Computed values

| formula | space group | system | functional | remark | calculated band gap [eV] | experiment |
|---|---|---|---|---|---|---|
| chalcopyrite silver aluminium selenide | - | at the r²SCAN equilibrium geometry | HSE06 | - | 2.3 | band gap 2.55 eV |
| C₁₀H₁₁NO₂S | P1̄, No. 2 | - | HSE06 | - | 4.5 | - |
| CoGa₃Ge₂Y₃ | P6̄2m, No. 189 | - | r²SCAN | - | 0.0 | - |
| CaAuP | I-4m2 | - | r²SCAN | - | 0.0 | - |
| CdNi₄Sb | C2/m, No. 12 | - | HSE06 | doubtful | 0.0 | - |
| Sr2YFeO6 | Fm-3m | - | PBEsol+U | - | 0.8 | - |
| S₄SrY₂ | Pnma, No. 62 | - | HSE06 | - | 2.8 | band gap 3.1 eV (orthorhombic) |
| BiFrN₂ | Fd3̄m, No. 227 | - | r2SCAN+SOC | - | 0.0 | - |
| CuPSSi | R3m, No. 160 | - | PBE0 | - | 1.7 | - |
| SrCaMgCl6 | P-31c | - | r2SCAN+rVV10 | - | 6.2 | - |
| Ir (iridium) | I4/mmm, No. 139 | - | r²SCAN | - | 0.0 | Ir (phase not stated): band gap 0 eV (metallic, no gap) |
| Np₄PuS₅ | I4/m, No. 87 | - | HSE06 | - | 0.0 | - |
| C₁₈H₁₂Br₄ | P1̄, No. 2 | +1.2% equibiaxial strain in (001) | M06-HF | - | 6.8 | - |
| Pt2Pd2Ni2AlGa | Pmmm | 2 + 2 superlattice | OFR2 | - | 0.0 | - |
| B₂O₆RbSb | Pmn2₁, No. 31 | - | HSE06+D3 | - | 5.1 | - |
| O₇RuSb₃ | C2, No. 5 | - | HSE06 | - | 0.8 | - |
| AlCDyO | R3̄m, No. 166 | spin polarization neglected | r²SCAN | 4f levels left out | 0.8 | - |
| ordered InSb₀.₇₅As₀.₂₅ | I4̄2m, No. 121 | - | HSE06 | - | 0.3 | - |
| K2NiF4-type F₄K₂Mg | - | - | r²SCAN | - | 7.5 | - |
| AgCd₂InSe₄ | I4̄2m, No. 121 | - | HSE06 | - | 1.2 | - |
| MgCdTeSe | R3m | - | GW (G₀W₀@r2SCAN) | - | 2.3 | - |
| Li4PdSbO6 | C2 | - | r²SCAN | - | 0.7 | - |
| MgPb₃S₄ | P4/mmm, No. 123 | +1% equibiaxial strain in (001) | HSE06 | - | 0.9 | - |
| Cu₆Hg₃S₁₂Sb₄ | R3, No. 146 | - | HSE06 | - | 1.1 | - |
| ClRhTe | C2/m, No. 12 | shear strain of +1.2% between the [001] and [010] directions | r2SCAN+rVV10 | - | 0.9 | unstrained ClRhTe (C2/m): band gap 0.7 eV (295 K, transmission EELS excitation onset) |
| Mg23RuMo8O48 | R3 | - | HSE06 | - | 2.0 | - |
| LaO₁₅Sr₄Ti₅ | C2/m, No. 12 | - | r2SCAN+rVV10 | - | 0.0 | - |
| 2H-WS2 | P63/mmc | +2% uniaxial strain along [1-100] | DD-r2SCANH | - | 1.5 | unstrained WS2 (2H, P63/mmc): band gap 1.35 eV |
| Al₄Au₃GeLa₂ | P4̄m2, No. 115 | under uniaxial strain of -2% in the [100] direction | HSE06 | - | 0.0 | - |
| C₂CaO₆Sn | R3̄, No. 148 | - | LDA | - | 3.4 | - |
| SeSr₃Te₂ | P3̄m1, No. 164 | - | PBEsol | - | 1.6 | - |
| ordered CuGaTe₁.₅Se₀.₅ | C2, No. 5 | - | HSE06 | - | 1.3 | - |